{"formula": "K4UP2O10 (P42/nmc, Z = 2, diffraction)", "source": "lab-measured", "unit cell volume [Å³]": 578.9}
{"formula": "Tl3B3Se10 (P-1, Z = 2, diffraction)", "source": "lab-measured", "unit cell volume [Å³]": 797.6}
{"formula": "NaI (fcc, Fm-3m, 8 atoms per cell, 298 K)", "source": "lab-measured", "unit cell volume [Å³]": 271.2}
{"formula": "CaH2C2O4 (P43212, Z = 4, 100 K, diffraction)", "source": "lab-measured", "unit cell volume [Å³]": 426.5}
{"formula": "Ni3Sn2S2 (shandite, rhombohedral, R-3m, hexagonal axes, 21 atoms per cell, 293 K, hexagonal setting, powder XRD)", "source": "lab-measured", "unit cell volume [Å³]": 341.6}
{"formula": "C6H5O2N2I (P-1, 32 atoms per cell, 120 K, diffraction)", "source": "lab-measured", "unit cell volume [Å³]": 377}
{"formula": "Pd3Pb2Se2 (R-3m, hexagonal axes, 21 atoms per cell, diffraction)", "source": "lab-measured", "unit cell volume [Å³]": 439.7}
{"formula": "NiSe (β, NiAs type, P63/mmc, 4 atoms per cell)", "source": "lab-measured", "unit cell volume [Å³]": 61.83}
{"formula": "ZrO2 (cubic fluorite, Fm-3m, 12 atoms per cell, 2503 K, in reducing atmosphere)", "source": "lab-measured", "unit cell volume [Å³]": 144.5}
{"formula": "CoN (F-43m, 8 atoms per cell, powder, X-ray diffraction)", "source": "lab-measured", "unit cell volume [Å³]": 78.4}
{"formula": "Mo5Si3 (tetragonal D8m (W5Si3 type), I4/mcm, 32 atoms per cell, 300 K, powder XRD refinement)", "source": "lab-measured", "unit cell volume [Å³]": 456.4}
{"formula": "CsCdC3S3N3 (P21/c, Z = 4, diffraction)", "source": "lab-measured", "unit cell volume [Å³]": 967.6}